Computed values

According to PBE, YNiAs (P63/mmc) has a density of 6.70 g/cm³, an energy above competing phases of 7 meV/atom, a cohesive energy of 5.04 eV/atom and a states at Fermi level of 0.45 per eV per atom. According to r2SCAN+U, SrLaCoO4 (P21) has a density of 6.18 g/cm³. According to r2SCAN+rVV10, Hf2CoIrBi2 (I-42d) has a density-of-states mass of the electrons of 0.16 mₑ, an electron mass in the lightest direction of 0.19 mₑ, an electron mass in the heaviest direction of 0.19 mₑ, an electrons' distance to the next band at their edge of 0.39 eV, a density-of-states mass of the holes of 0.53 mₑ and a hole mass in the lightest direction of 0.41 mₑ. At the PET-OMAD-S (machine-learned potential) level, RuAl (P213) shows a shear modulus (Hill average) of 77.00 GPa, a Young's modulus (Hill average) of 203.9 GPa, an elastic constant C11 of 289.8 GPa, an elastic constant C12 of 145.3 GPa, an elastic constant C44 of 80.32 GPa and a Poisson's ratio (Hill average) of 0.324. In experiments on RuAl (Pm-3m), the shear modulus is 106 GPa (polycrystal, experimental column of Table 8), the Young's modulus is 271 GPa (polycrystal, experimental column of Table 8) and the Poisson's ratio is 0.28 (polycrystal, experimental column of Table 8). At the r2SCAN+rVV10 level, UZrO4Cl2 (Pm) (no spin) shows a formation energy of -2.9 eV per atom. According to PBEsol, TiNb2Al (P4/mmm) has a calculated band gap of 0.0 eV. At the PBE+D3(BJ) level, SnPtS2Se2 (Pm) (remark: doubtful) shows a static dielectric constant of 22. According to r2SCAN, Ca3PtAu4 (P-6) has a density of 10.35 g/cm³, an energy above competing phases of 11 meV/atom, a cohesive energy of 4.04 eV/atom and a states at Fermi level of 0.30 per eV per atom. According to r2SCAN+rVV10, HfCS (P-3m1) has a calculated band gap of 0.0 eV. At the PBE+D3(BJ) level, a 2D sheet of ordered WSe0.25Te1.75 (Pm) (2-layer slab) shows a cleavage energy of 0.6 J/m². According to MACE-MPA-0 (machine-learned potential), Cd6S3SeTe2 (Pmm2) has a shear modulus (Hill average) of 13.79 GPa, a Young's modulus (Hill average) of 37.32 GPa, a Poisson's ratio (Hill average) of 0.353, a longitudinal speed of sound in a polycrystal of 3.461 km/s, a transverse speed of sound in a polycrystal of 1.648 km/s and an elastic Debye temperature of 177.4 K. According to r2SCAN+U, LiCoAsO4 (Pnma) has a largest atomic moment of 2.61 μB, a magnetisation of 0.00 T and a lead of parallel spins over the best other order of -13 meV per magnetic atom.